compound & symmetry & system & theory & result & experimental value \\
\hline
zinc-blende InSb & F-43m & - & PET-OMAD-S (machine-learned potential) & average volume per atom 35 A^3/atom & volume = 33.85 Å³/atom (diffraction) \\
LuAgCdSe3 & Imm2 & - & r2SCAN+rVV10 & average volume per atom 23 A^3/atom & - \\
Pd3Lu & Pm-3m & - & DFT-PBEsol & B0 158 GPa & - \\
AcTaO4 & C2/c & - & DFT (r2SCAN) & density ρ 8.80 g/cm3; cohesive energy of the solid 7.31 eV atom⁻¹ & - \\
Be15Al2Si2C11 & P3m1 & - & DFT (r2SCAN) & ΔEf -0.2 eV atom⁻¹ & - \\
ordered Sn0.1Ge0.9 & I-4 & - & DFT (r2SCAN) & ΔEf 0.0 eV atom⁻¹ & - \\
YAuPb & F-43m & - & DFT-PBEsol & average volume per atom 25 A^3/atom & volume = 25.39 Å³/atom (diffraction) \\
NbSSe & P3m1 & 2D slab, 1 layer & PBE+D3(BJ) & energy of cleavage 0.6 J m-2 & - \\